| compound | space group | system | theory | remark | result | measured |
|---|---|---|---|---|---|---|
| Zr2AuGa2 | No. 127 | - | r2SCAN meta-GGA | - | imaginary part of the interband dielectric function at 3 eV 17; imaginary part of the interband dielectric function at 5 eV 10 | - |
| RbNaIrCl6 | No. 149 | - | r2SCAN+rVV10 | - | E_above_hull 82 meV/atom; cohesion energy 3.29 eV per atom; calculated density 3.18 g cm⁻³; DFT+SOC formation energy -1.373 eV per atom; cohesive energy with SOC 3.20 eV per atom | - |
| Sr3Ca3TiS8 | No. 166 | - | r2SCAN + SOC | - | r2SCAN+SOC band gap 1.73 eV | - |
| LaZnPO | No. 129 | - | HSE06 hybrid DFT | - | computed electronic band gap 1.43 eV | band gap = 1.5 eV (approximate) |
| FeCu3 | No. 166 | - | r2SCAN meta-GGA | - | imaginary part of the interband dielectric function at 0.5 eV 53; imaginary part of the interband dielectric function at 0.75 eV 30; imaginary part of the interband dielectric function at 1 eV 27; imaginary part of the interband dielectric function at 1.25 eV 23; imaginary part of the interband dielectric function at 1.5 eV 14; imaginary part of the interband dielectric function at 2 eV 12 | - |
| La5YAg6 | No. 65 | - | r2SCAN meta-GGA | - | elastic modulus c44 22.3 GPa; elastic modulus c55 23.9 GPa; elastic modulus c66 14.3 GPa | - |
| Ni4PdPt3 | No. 99 | - | r2SCAN meta-GGA | - | avg. Bader charge (Ni) 0.32 e; avg. Bader charge (Pd) -0.09 e; avg. Bader charge (Pt) -0.39 e | - |
| Cs2TiSnO4 | No. 59 | - | r2SCAN meta-GGA | - | E_above_hull 59 meV/atom; cohesion energy 4.85 eV per atom; calculated density 4.81 g cm⁻³; DFT+SOC formation energy -2.260 eV per atom | - |
| CaCuGa | No. 62 | - | r2SCAN meta-GGA | - | reflectivity for light of wavelength 450 nm 60 %; reflectivity for light of wavelength 550 nm 60 %; reflectivity for light of wavelength 633 nm 57 %; reflectivity for light of wavelength 650 nm 57 % | - |
| Zr2PbO2 | No. 139 | Hf-on-Zr substitution (Hf_{Zr}), 25% Hf doping | HSEsol | - | N(E) within ~0.4 eV of EF 0.342 states/eV per atom | - |
| Hg2CdO2(SeO4) | P-1 | - | HSE06 hybrid DFT | - | computed electronic band gap 2.68 eV | - |
| (101)-oriented Ni3Pt4Sn surface | No. 139 | terminated by Ni over Pt and Ni | r2SCAN meta-GGA | - | electron work function 4.78 eV | - |
| RhPSe | No. 198 | - | HSE06 hybrid DFT | - | computed electronic band gap 1.85 eV | - |
| La6MnGe2S14 | No. 143 | - | r2SCAN and PBEsol+U | - | vibrational frequency with the highest IR intensity 249 cm⁻¹; integrated intensity of the strongest infrared absorption band 2367 km/mol; IR intensity summed over all modes 10947 km/mol; highest polar longitudinal optical phonon frequency 435 cm⁻¹ | - |
| Ba2CoN2 | I4/mmm | - | r2SCAN meta-GGA | - | Bader volume averaged over Ba sites 26.4 Å3; Bader volume averaged over Co sites 20.5 Å3; Bader volume averaged over N sites 18.4 Å3 | - |
| CoBO3 | No. 167 | temperature: 300 K | r2SCAN+U | - | lattice thermal conductivity along the a axis within a single 100 nm grain 33 W/m·K; lattice thermal conductivity along the b axis within a single 100 nm grain 33 W/m·K; κL ∥ c (within one 100 nm grain) 34 W/m·K | - |
| HgCd7Te8 | F-43m | Cd migration by the vacancy mechanism, charge: 2, path: the easiest | r2SCAN+rVV10 on a learned potential's paths | - | activation energy for migration 1.01 eV | - |
| beta-Cu2HgI4 | I-42m | - | r2SCAN+rVV10 | - | highest lattice vibrational frequency 145 cm⁻¹; mean vibrational frequency 90 cm⁻¹; Debye temperature from the mean phonon frequency 173 K; max. phononic bandgap width 23 cm⁻¹; vibrational energy at 0 K 16.7 meV/atom; cv at 298 K 0.205 J/g·K | - |
| La4Pt3Sn | Pmm2 | - | r2SCAN meta-GGA | - | absorptive part ε2 of the interband dielectric function averaged from 800 to 2500 nm 28 | - |
| LiPbSb | No. 129 | - | r2SCAN+rVV10 | - | per-atom electron population of the occupied Pb(6s) states 1.9; Pb 6s-band center vs. VBM (occupied states) -8.11 eV; per-atom electron population of the occupied Pb(6p) states 2.1; per-atom electron population of the occupied Sb(5s) states 1.7; Sb 5s-band center vs. VBM (occupied states) -8.93 eV; per-atom electron population of the occupied Sb(5p) states 3.9 | - |
| orthorhombic CrB | - | - | vdW-DF2 | - | lattice constant a 2.978 Å; unit cell dimension b 7.945 Å; lattice parameter c 2.940 Å | a = 2.972, b = 7.865, c = 2.93 Å (powder, X-ray diffraction, on the paper's own axes) |
| Cs2Ce2ScS6 | No. 12 | - | r2SCAN+rVV10 | - | N_5d(EF) of Ce in states/(eV·Ce atom) 0.008; N_4f(EF) of Ce in states/(eV·Ce atom) 5.11; N_3d(EF) of Sc in states/(eV·Sc atom) 0.009; N_3p(EF) of S in states/(eV·S atom) 0.005 | - |
| HgZn3Se4 | Pmn21 | - | r2SCAN+rVV10 | - | vibrational free energy at 50 K 25 meV/atom; vibrational free energy at 100 K 19 meV/atom; vibrational free energy at 200 K -5 meV/atom; vibrational free energy at 298 K -41 meV/atom; vibrational free energy at 600 K -194 meV/atom; vibrational free energy at 1000 K -456 meV/atom | - |
| Hf2Ti4Al3C3 | C2/c | - | r2SCAN meta-GGA | - | bulk modulus B0 141 GPa | - |
| Rb2PtCl6 | No. 225 | Pt interstitial (Pt_{i}) | HSE06 hybrid DFT | - | transition level ε(−/2−) measured from the VBM 2.94 eV; transition level ε(−/2−) measured down from the CBM 0.22 eV | - |
| AuAlS2 | No. 67 | - | r2SCAN+rVV10 shifted to the HSE06 gap | - | RI (long-wavelength limit) 2.40; electronic dielectric constant 5.74; real refractive index (589 nm) 2.53; zero-frequency electronic birefringence Δn(0) 0.438; refractive-index anisotropy at 589 nm 0.490; Abbe number (νd) 14 | - |
| ordered SrPb2O2Br0.5Cl1.5 | No. 1 | -3% (001) biaxial strain | rMS-RPBEl | - | computed electronic band gap 2.31 eV | - |
| PdCu | R-3m | - | r2SCAN meta-GGA | - | V/N 13.2 Å^3/atom | PdCu (Pm-3m): volume = 13.34 Å³/atom (diffraction) |
| (0001)-oriented Sm2O2Se surface | No. 164 | terminated by O over Sm, from the bulk band edges | r2SCAN meta-GGA | 4f levels left out | surface ionization potential (IP) 4.70 eV | - |
| YSbS3 | No. 11 | Sb on the S site (Sb_{S}), 2e (0.46, 0.25, 0.33), under optimal growth conditions for forming this defect | r2SCAN+rVV10 with HSE06 band edges | - | defect formation energy of the +1 charge state for EF at the valence band edge 0.47 eV; defect formation energy of the 0 charge state for EF at the valence band edge 1.52 eV; defect formation energy of the -1 charge state for EF at the valence band edge 2.13 eV | - |
| SrMn6O11 | No. 36 | temperature: 300 K | r2SCAN+U | - | wavenumber below which modes carry 50% of the heat in a polycrystal with 100 nm grains 82 cm⁻¹; wavenumber below which modes carry 90% of the heat in a polycrystal with 100 nm grains 285 cm⁻¹ | - |
| C6H10CdCl4N2 | P21/c | - | r2SCAN+rVV10 | - | band-gap shift per unit pressure 22.4 meV/GPa; computed hydrostatic deformation potential of the gap (dE_g/dlnV) -0.55 eV; computed V(∂Eg^dir/∂V) -0.55 eV; B 24.5 GPa | - |